formula; space group; case; method; remark; result; lab value
Sr2Pb2HoCu3O8; P4/mmm; -; r²SCAN; -; "Néel temperature excluding 4f moments 235 K; mean-field ordering temperature excluding 4f moments 396 K; Weiss constant θ without 4f-electron moments -330 K; total magnon bandwidth W_mag 466 meV; fastest spin-wave speed 140 km/s; lowest magnon velocity 3.8 km/s"; -
K3La2AcS6; C2/m; -; r²SCAN+rVV10; -; "electron effective mass at 19° from the c axis 0.69 m_e; electron effective mass perpendicular to that direction 0.66 m_e"; -
YCuAl3; I4mm; -; r²SCAN; -; "shortest Cu–Al bond length 2.34 angstrom; shortest Y–Al bond length 3.08 angstrom"; -
CaMg2Au; Cmcm; dilute Al dopant; r²SCAN; "it replaces Mg; with a chemical potential of -0.05 eV for the replaced atom"; E_sol relative to the pure solute element -0.15 eV; -
LaMg8Ag4; I4/mmm; -; r²SCAN; -; "elastic stiffness constant C11 106 GPa; elastic stiffness constant C12 27.0 GPa; elastic stiffness constant C13 30.8 GPa; elastic stiffness constant C33 112 GPa; elastic stiffness constant C44 14.2 GPa; elastic stiffness constant C66 17.2 GPa"; -
bismuth trifluoride; Cmcm; -; r²SCAN; -; "E_above_hull 10 meV per atom; cohesive energy E_c 3.83 eV per atom; theoretical density 8.11 g/cm3; ΔE_f with SOC -2.447 eV per atom"; "BiF3 (cubic, Fm-3m): formation enthalpy = -910.4 kJ/mol, or -2.359 eV/atom (298 K); BiF3 (phase not stated): cohesive energy = 3.47 eV per atom (heats of formation), density = 8.3 g/cm³"
o-hafnium oxide; Pca2_1; Sr–Sr defect pair (Sr_Hf–Sr_Hf); HSE; the host may rearrange around Sr_Hf–Sr_Hf(+2); "(2+/0) charge transition level above the VBM 0.65 eV; (2+/0) charge transition level below the CBM 5.44 eV"; -
Ag2TeSe2S; Cc; hole carriers; HSE06 + SOC; -; "thermopower S with 1e+18 carriers/cm³ at 300 K 525 μV K⁻¹; thermopower S with 1e+19 carriers/cm³ at 300 K 330 μV K⁻¹; thermopower S with 1e+20 carriers/cm³ at 300 K 155 μV K⁻¹; thermopower S with 1e+21 carriers/cm³ at 300 K 51 μV K⁻¹"; -
Mg2HfO4; C2/m; -1.5% biaxial strain in the (100) plane; r²SCAN; -; "lowest ω_opt(Γ) (< 0 if imaginary) 152.0 cm⁻¹; one-third of the trace of the high-frequency dielectric tensor 3.201; isotropically averaged refractive index n(λ → ∞) 1.789"; -
Hf3S2Te4; P3m1; I replacing Te (I_Te) (site 1 of 4), 1 of 16 replaced; LDA; -; density of states within about 0.4 eV of the Fermi energy 0.286 states/eV per atom; -
CaFeF5; P2_1/c; -; r²SCAN+U; -; volume 14 Å^3/atom; volume = 14.11 Å³/atom (diffraction)
ThCr2Si2-type HoIr2Si2; -; -; r²SCAN; -; absorptive part ε_2 of the interband dielectric function averaged from 800 to 2500 nm 23; -